With r2SCAN, we obtain for Sc2Ni2Cu (Immm) an atomic volume of 15.2 Å³ per atom.

With PBEsol, we obtain for LiAlS2 (I-42d) an elastic modulus C13 of 42.47 GPa, an elastic modulus C33 of 62.86 GPa, an elastic modulus C44 of 33.75 GPa, a Poisson's ratio (Voigt–Reuss–Hill average) of 0.306, a polycrystalline longitudinal sound velocity of 6.048 km s⁻¹ and an isotropic aggregate V_S of 3.199 km s⁻¹.

Calculations on the AgCu2 (11-20) surface (P-3m1, trigonal) (slab thickness = 5.4 Å) with LDA yield a workfunction of 4.47 eV.

With HSE06, we obtain for the (010) surface of Ge3Se4 (C2/m) (3.7 Å film) a calculated energy band gap of 0.00 eV.

Calculations on MnPd3Ag2 (Cmmm, orthorhombic) with r2SCAN yield a minimum manganese–palladium bond distance d_min of 2.68 Å and a minimum palladium–silver bond distance d_min of 2.72 Å.

With r2SCAN, we obtain for Y5Ni3 (P63/mcm, hexagonal) a Drude plasma energy ħΩ_p of 2.49 eV, a root mean square (RMS) electron velocity on the Fermi surface of 2.38 ×10⁵ m/s, a bulk resistivity × electron mean free path of 19.8 ×10⁻¹⁶ Ω m², a minimum plasma frequency of 2.13 eV, a Drude plasma energy (maximum over directions) of 3.08 eV and a resistivity–mean free path product along the best axis of 13.0 ×10⁻¹⁶ Ω m².

With LAK, we obtain for orthorhombic ruthenium sesquisilicide a ΔE_f of -0.55 eV/atom.

Calculations on Ca2Pd6As3 (P-62m, hexagonal) with r2SCAN yield an optical reflectivity R at 450 nm of 55 %, an optical reflectivity R at 550 nm of 54 %, an optical reflectivity R at 633 nm of 52 % and an optical reflectivity R at 650 nm of 52 %.

With r2SCAN+rVV10, we obtain for TlGeCl3 (P21/m, monoclinic) a convex hull distance ΔE_hull of 0.0 meV per atom, an energy of cohesion of 3.17 eV/atom, a calculated density of 4.56 g/cc and a formation energy with SOC of -1.062 eV/atom.

Calculations on Rh2Cu (P-3m1) with r2SCAN yield an optical reflectivity R at 450 nm of 69 %, an optical reflectivity R at 550 nm of 74 %, an optical reflectivity R at 633 nm of 77 % and an optical reflectivity R at 650 nm of 77 %.

With DSH, we obtain for delafossite silver indium oxide (R-3m, rhombohedral) a calculated energy band gap of 2.32 eV. Experiment gives it a band gap of 2.05 eV (3-layer polytype, powder, diffuse reflectance).

Calculations on Er2GeI2 (P-3m1, trigonal) with r2SCAN+rVV10 (remark: 4f levels left out) yield a calculated energy band gap of 0.29 eV.

With DD-RSH-CAM, we obtain for the v_F defect in Mg2(BO3)F (Pnma, orthorhombic) (remark: further charges may be stable) a (+1/0) CTL above the VBM of 6.20 eV, a (+1/0) CTL below the CBM of 3.07 eV, a (0/−1) CTL above the VBM of 7.05 eV and a (0/−1) CTL below the CBM of 2.22 eV.

Calculations on Sr2STe (P4/nmm, tetragonal) with r2SCAN (remark: without LO-TO splitting) yield a highest Γ-point phonon frequency of 271 cm-1.

Calculations on BaSrAuGeSi2 (Fmmm, orthorhombic) with r2SCAN (remark: metallic, and in good metals electrons carry most of the heat) yield a bulk modulus divided by modulus of rigidity of 1.42, a v_l of 4.51 km s⁻¹, a S-wave velocity V_S of 2.72 km s⁻¹, an average sound velocity of 3.01 km s⁻¹, a T_D of 304 K and a minimum lattice thermal conductivity κ_min of 0.64 W/mK.

With r2SCAN+rVV10, from the optical spectrum, we obtain for YCu2Ge2 (I4/mmm, tetragonal) a free-carrier plasma frequency ω_p of 4.80 eV.

Calculations on Pd9InAl2 (P4/mmm, tetragonal) with r2SCAN yield an elastic stiffness constant C11 of 201 GPa, an elastic stiffness constant C12 of 160 GPa, an elastic stiffness constant C13 of 160 GPa, an elastic stiffness constant C33 of 201 GPa, an elastic stiffness constant C44 of 80.2 GPa and an elastic stiffness constant C66 of 80.9 GPa.

Calculations on Ni3Zn (C2/m, monoclinic) with r2SCAN yield a density of states at the Fermi energy of 0.89 per eV per atom.

Calculations on CdAl4P4Se (R3m, rhombohedral) (300 K) with r2SCAN yield a third-order anharmonic force in classically sampled thermal configurations as a percent of the harmonic force of 16, a four-phonon scattering as a percentage of all scattering of heat-carrying phonons of 15 and a wave-like tunneling share of κ_L in percent of 1.

Calculations on skippenite (Bi2Se2Te) with PET-OMat-S+D3(BJ) (machine-learned potential) yield a frequency of the lowest Γ-point optical mode (negative values denote imaginary frequencies) of 46.24 cm-1.

With r2SCAN+rVV10, we obtain for zincblende cadmium selenide a calculated energy band gap of 1.02 eV. Experimentally, it has a band gap of 1.7 eV (zincblende, 300 K).

Calculations on Ni9Ge4B2 (I-42m, tetragonal) with r2SCAN yield a C_abs/V of a small sphere in water (400–700 nm) of 17 μm²/μm³ and a C_abs/V of a small sphere in water (700–1350 nm) of 5.0 μm²/μm³.

With r2SCAN, we obtain for ScZrRuPt (F-43m, cubic) a frequency of the lowest Γ-point optical mode (negative values denote imaginary frequencies) of 108.4 cm-1.

With r2SCAN+rVV10, we obtain for the chalcopyrite ZnGeSb2 (100) surface a surface energy per unit area of 0.71 J/m^2.